Computed values

ordered Ba2SbAs0.5P0.5Sn in P-1, #2, 2/2 SL
functional: optPBE-vdW
volume per atom: 39.2 Å^3/atom

BiCoInLa4 in Cmcm, #63
functional: DFT (r2SCAN)
volume per atom: 32.2 Å^3/atom

CrGa3Ge2Y3 in P-62m, #189
functional: DFT (r2SCAN)
total magnetic moment per atom: 0.00 μB/atom

pyrochlore O7Sc2Si2
functional: DFT (r2SCAN)
volume per atom: 9.1 Å^3/atom
experiment: O7Sc2Si2 (C2/m): volume 11.47 Å³/atom (diffraction)